r²SCAN gives Sr2FeWO6 (space group Fm-3m) (spins ferromagnetic) a D(E) averaged from about 0.4 eV below to about 0.4 eV above EF of 0.156 states/eV per atom, a spin polarization near EF of -89.31 % and a largest single-site spin moment (m_max) of 3.716 μ_B. When Sr2FeWO6 (P21/c) is measured, the ordered moment is 3.86 μB (for Fe, 10 K, neutron powder diffraction). HSE06 predicts that CoNi3Si8 (space group Pm-3m) (-0.75% uniaxial strain along [110]) has a D(E) averaged from about 0.4 eV below to about 0.4 eV above EF of 0.106 states/eV per atom. mBEEF gives neutral nitrogen at an interstitial site (N_i) in Hf3CrAl2C2 (space group P3m1, #156) (32-atom cell) a D(E) averaged from about 0.4 eV below to about 0.4 eV above EF of 0.346 states/eV per atom, a spin polarization near EF of 2.09 %, a total spin moment per cell of 7.546 μ_B and a largest single-site spin moment (m_max) of 2.357 μ_B. GGA-PBEsol predicts that Hf6PdAs2 (space group P31m, #157) has a D(E) averaged from about 0.4 eV below to about 0.4 eV above EF of 0.615 states/eV per atom. HSE06 predicts that La2AgCu4Ge3 (space group P-4m2, #115) has a D(E) averaged from about 0.4 eV below to about 0.4 eV above EF of 0.326 states/eV per atom. HSE06 gives NbMo2AlC2 (space group P63/mmc, #194) a D(E) averaged from about 0.4 eV below to about 0.4 eV above EF of 0.406 states/eV per atom. GGA-PBEsol gives ScInTe2 (space group R3m, #160) (remark: doubtful: the average over energy may be far from the value at the Fermi level itself, and can even change the other way) a D(E) averaged from about 0.4 eV below to about 0.4 eV above EF of 0.229 states/eV per atom. optB88-vdW predicts that AgSe (space group C2/m) (remark: doubtful: it relaxed to a cell whose proportions differ from the given one's by over 8%) has a D(E) averaged from about 0.4 eV below to about 0.4 eV above EF of 0.601 states/eV per atom and a highest phonon frequency at q = 0 for the cell used in the calculation of 154.2 cm^-1. HSE06 predicts that TaRuCoPt (space group P2/m, #10) has a D(E) averaged from about 0.4 eV below to about 0.4 eV above EF of 0.303 states/eV per atom. HISS predicts that neutral hydrogen at an interstitial site (H_i) in PdF5 (space group C2/c, #15) (36-atom cell) has a D(E) averaged from about 0.4 eV below to about 0.4 eV above EF of 0.371 states/eV per atom. HSE06 predicts that Pt2Cu (space group I41/amd) (remark: doubtful) has a D(E) averaged from about 0.4 eV below to about 0.4 eV above EF of 0.257 states/eV per atom. r2SCAN-L gives Pt substituting for Ru (5-fold site) in LaRu2Sb2 (space group Cmme) (1 in 12) a D(E) averaged from about 0.4 eV below to about 0.4 eV above EF of 0.595 states/eV per atom. GGA-PBEsol predicts that Ta7WN8 (space group P-3m1, #164) has a D(E) averaged from about 0.4 eV below to about 0.4 eV above EF of 0.299 states/eV per atom, an isotropic shear modulus μ (Hill approximation) of 227.8 GPa, a modulus of elasticity (Hill average) of 564.6 GPa, a highest phonon frequency at q = 0 for the cell used in the calculation of 612.5 cm^-1, a mixing energy relative to WN and TaN in the P63mc structure of -9.140 meV atom⁻¹ and a Poisson's ratio from the Hill-averaged bulk and shear moduli of 0.239. HSE06 predicts that Ti6N6TeS2 (space group P-31m) has a D(E) averaged from about 0.4 eV below to about 0.4 eV above EF of 0.064 states/eV per atom, an isotropic shear modulus μ (Hill approximation) of 82.77 GPa, a modulus of elasticity (Hill average) of 214.1 GPa, a single-crystal elastic constant C11 of 281.1 GPa, a single-crystal elastic constant C12 of 139.0 GPa and a single-crystal elastic constant C13 of 107.9 GPa. LDA gives VFe (space group Pm-3m, #221) a D(E) averaged from about 0.4 eV below to about 0.4 eV above EF of 1.457 states/eV per atom, a spin polarization near EF of 38.55 % and a largest single-site spin moment (m_max) of 0.776 μ_B. In experiments on it, the ordered moment is 0.9 μB (for Fe, ordered alloy, sublattice average, slight atomic disorder, neutron diffraction). rev-vdW-DF2 predicts that Zr4O4Te3S (space group Cm) has a D(E) averaged from about 0.4 eV below to about 0.4 eV above EF of 0.249 states/eV per atom and a mixing energy relative to ZrOTe and ZrOS in the P63mc structure of 25.15 meV atom⁻¹.